r²SCAN predicts that PbNiO3 [R3c] has a magnetic moment of 0.00 μB/atom.
r²SCAN+U gives TlMnWCl6 [P-6] a volume of 28.6 Å³/atom.
r²SCAN+rVV10 gives ZnBaSb8 [P4/nmm] a share of sunlight that a flat surface absorbs of 17 %, a plasmonic quality −ε1/ε2 at 633 nm of 2.13, a reflectance at 633 nm of 88 %, a transmittance of daylight through a film 10 nm thick of 25 %, a contrast of the reflectance between polarisations at 633 nm of 2 points and a ratio of the second-greatest to the greatest of the three principal plasma energies of 1.
HSE06 predicts that LiSiS [P-3m1] has a volume of 18.6 Å³/atom.
PBE predicts that Ni3Rb2Te4 [Fmmm] has a magnetic moment of 0.00 μB/atom.
PET-OMat-S (machine-learned potential) gives TiAl [P-3m1] (4 + 4 superlattice) a volume of 16.9 Å³/atom.
PBE predicts that AlV2B6 [P6/mmm] has a formation energy of -0.49 eV/atom.
PBE gives the (0001) facet of Rh11Lu4Ba2 [P-3m1] a work function of 1.82 eV.
PBE gives MgCa2Si3N6 [P1] a volume of 12.0 Å³/atom.
r²SCAN predicts that MgCa2N2 [I4/mmm] has a magnetic moment of 0.00 μB/atom.
In experiments on AgBr (Fm-3m), the band gap is 2.69 eV (an indirect gap, at 4.2 K, by optical absorption, on a pure crystal). GFN1-xTB (tight binding) gives wurtzite AgBr [P63mc] a calculated band gap of 2.61 eV.
r²SCAN predicts that dittmarite-type KMgPO4·H2O has a magnetic moment of 0.00 μB/atom.
DD-r²SCANH with spin-orbit coupling predicts that BaMg2(SO4)3 [R-3c] has a calculated band gap of 9.85 eV.
PBE predicts that HfCrScO5 [Cc] has a formation energy of -2.93 eV/atom.
PBEsol predicts that SmRbTe2 [R-3m] (remark: 4f levels left out) has a calculated band gap of 1.11 eV.
r²SCAN gives CoNpB4 [Pbam] (remark: the magnetic order is undecided) a magnetic moment of 0.72 μB/atom.
PBEsol predicts that CoCrB2 [Amm2] has a density of 6.95 g/cm³ and a states at Fermi level of 0.71 per eV per atom.
PET-MAD-S 1.6 (machine-learned potential) gives antifluorite Mg2Sn [Fm-3m] (-1.5% biaxial strain in the (001) plane) a lowest optical phonon at the zone centre (negative if imaginary) of 194.5 cm⁻¹.
PBE gives AuK [Pm-3m] a density of 6.05 g/cm³, an energy above competing phases of 13 meV/atom, a cohesive energy of 2.24 eV/atom and a states at Fermi level of 0.03 per eV per atom.
r²SCAN gives Ta7Cs8SbF48 [R3] a density of 4.51 g/cm³, an energy above competing phases of 11 meV/atom and a cohesive energy of 5.09 eV/atom.
r²SCAN+rVV10 gives double perovskite LuLiCs2Cl6 a lowest optical vibration at Γ of 57 cm⁻¹ and a highest vibration at Γ, with the longitudinal shift of 293 cm⁻¹.
Experiment gives NbKO3 (P4mm) a volume of 12.98 Å³/atom (diffraction). r²SCAN gives NbKO3 [R-3] a volume of 15.2 Å³/atom.
In experiments on CsCl (Pm-3m) at ambient pressure, the band gap is 8.1 eV. HSE06 gives alpha-CsCl [Pm-3m] (at 6 GPa) a calculated smallest direct gap of 6.210 eV.
r²SCAN predicts that NiEuSi3 [I4mm] has a density of 6.02 g/cm³, an energy above competing phases of -17 meV/atom, a cohesive energy of 4.74 eV/atom and a states at Fermi level of 0.40 per eV per atom.
r²SCAN predicts that Sn2Fr4S5 [Cmc21] has a density of 4.74 g/cm³ and an energy above competing phases of 38 meV/atom.
r²SCAN+U+rVV10 gives NaMnSi2O6 [C2/c] a magnetic moment of 0.40 μB/atom.
r²SCAN+rVV10 gives InTl5Te4 [P4/nbm] a volume of 39.2 Å³/atom.
Experiment gives ZrC (Fm-3m) at ambient pressure a Poisson's ratio of 0.2 (single crystal, 298 K) and a longitudinal speed of sound of 8.24 km/s (298 K). Experiment gives ZrC (NaCl type, Fm-3m) at ambient pressure a Debye temperature of 690 K (from elastic constants). PBEsol predicts that rock-salt ZrC [Fm-3m] (at 16 GPa) has a Poisson's ratio (Hill average) of 0.233, a longitudinal speed of sound in a polycrystal of 8.835 km/s, a transverse speed of sound in a polycrystal of 5.214 km/s and an elastic Debye temperature of 751.2 K.
r²SCAN+rVV10 predicts that RhGa3O6 [R3] has a density of 6.89 g/cm³, an energy above competing phases of 29 meV/atom and a cohesive energy of 5.02 eV/atom.
r²SCAN gives AuBaRbO2 [Cmcm] a shear modulus of 23 GPa and a Young's modulus of 61 GPa.
r²SCAN+U predicts that Mn2CoF6 [P-1] has a density of 4.14 g/cm³.
r²SCAN gives CsCd2As2 [I4/mmm] a magnetic moment of 0.00 μB/atom.